First-principles data

Measurements on MgSiN2 (Pna21) find a band gap of 5.6 eV (wurtzite-type superstructure, orthorhombic, powder, X-ray absorption and emission spectroscopy). According to HSE, orthorhombic magnesium silicon nitride has a calculated VBM–CBM gap of 5.6 eV.
At the DD-RSH-CAM with spin-orbit coupling level, Rb3Ca2VMo2O12 (#9) shows a calculated VBM–CBM gap of 6.9 eV.
According to HSE, Ba2SiO4 (barium orthosilicate) (#62) has a calculated VBM–CBM gap of 4.5 eV.
According to HSE, Zr3Cu2 (I4/mmm) has a calculated VBM–CBM gap of 0.0 eV.
According to vdW-DF-cx, Ni3Tl2Se2 (#166) has a calculated VBM–CBM gap of 0.0 eV.
According to HSE, LiAs (lithium monoarsenide) (#14) has a calculated VBM–CBM gap of 1.0 eV.
According to HSE, Ba6Lu2Al4O15 (#13) has a calculated VBM–CBM gap of 5.5 eV.